{"compound": "Cd1 S1", "space_group": "P6₃/mmc, #194", "method": "r2SCAN+D4", "formation enthalpy [eV atom⁻¹]": -0.7, "experimental value": "Cd1 S1 (ZnS type): formation enthalpy -162 kJ/mol"}
{"compound": "GaSb (dopant: Be, doping density: 10^20.4/cm³, growth: 700 °C at anion share 0.5)", "method": "HSE (33% exact exchange) with PBEsol spin-orbit shift", "acceptor level E_A [eV]": 0.0107}
{"compound": "oldhamite (CaS)", "method": "PBEsol", "B_0 [GPa]": 62, "experimental value": "bulk modulus 56.7 GPa (oldhamite, XRD under pressure)"}
{"compound": "S1 Se2 Zr1", "space_group": "P2₁/m, #11", "method": "HSE06", "theoretical smallest valence-to-conduction band separation at the same k-point [eV]": 1.39}
{"compound": "SrP3", "space_group": "C2/m", "method": "r2SCAN", "formation enthalpy [eV atom⁻¹]": -0.8}
{"compound": "Bi2Te3", "space_group": "R-3m", "system": "sheet, 2 layers", "method": "PBEsol+D3(BJ)", "cleavage energy [J/m2]": 0.8}
{"compound": "Ni2 P2 Sc1", "space_group": "I4/mmm, #139", "method": "r2SCAN", "density [g/cc]": 5.77, "cohesive energy of the solid [eV atom⁻¹]": 5.03, "Fermi-level density of states [per eV per atom]": 0.28}
{"compound": "ZrGa2Al", "space_group": "I4/mmm", "method": "r2SCAN", "formation enthalpy [eV atom⁻¹]": -0.5}
{"compound": "SrAuN", "space_group": "F-43m", "method": "r2SCAN", "net magnetization [μ_B/atom]": 0.0}
{"compound": "As2 K2 Ni1", "space_group": "Cmcm, #63", "method": "r2SCAN", "density [g/cc]": 3.61, "energy above the lowest-energy combination of other phases [meV/atom]": -26, "cohesive energy of the solid [eV atom⁻¹]": 2.95}
{"compound": "LaAc3Te6", "space_group": "R-3c", "method": "r2SCAN+rVV10", "density [g/cc]": 7.17, "energy above the lowest-energy combination of other phases [meV/atom]": 55, "cohesive energy of the solid [eV atom⁻¹]": 4.93}
{"compound": "hcp Li", "space_group": "P63/mmc", "method": "r2SCAN", "density of states within about 0.4 eV of the Fermi energy [states/eV per atom]": 0.434, "orientationally averaged unscreened plasma frequency [eV]": 6.755, "intraband plasma energy for polarisation parallel to the basal plane [eV]": 6.668, "ω_p ∥ c [eV]": 6.925, "⟨ρλ⟩ (orientational average) [10⁻¹⁶ Ω m²]": 9.869, "in-plane ρλ product [10⁻¹⁶ Ω m²]": 10.03, "experimental value": "Li (Im-3m): plasma energy 6.4 eV (by fitting optical data)"}